First-principles data

According to r2SCAN, anatase TiO2 (#141) has a κl,avg (300 K) of 12.16 W/mK, a lattice contribution to the thermal conductivity normal to the c axis at room temperature of 14.56 W/mK and an orientation-averaged phonon thermal conductivity at room temperature for isotopically pure material of 12.20 W/mK. Experiment gives TiO2 (I41/amd) a thermal conductivity of 13.9 W/(m K) (film, 345 nm, in the basal plane, 295 K, beam-offset time-domain thermoreflectance). Experiment gives TiO2 (anatase, I41/amd) a thermal conductivity of 5.7 W/(m K) (300 nm polycrystalline sputtered film, through-thickness, electrical conductivity below 3 S/m, pulsed light heating thermoreflectance).

At the r2SCAN level, ordered Mg0.5Zn0.5O (#141) (-0.8% [001] uniaxial strain) shows a κl,avg (300 K) of 17.62 W/mK, a lattice contribution to the thermal conductivity normal to the c axis at room temperature of 17.85 W/mK, a lattice thermal conductivity in the c direction at room temperature of 17.16 W/mK and an orientation-averaged phonon thermal conductivity at room temperature for isotopically pure material of 17.87 W/mK.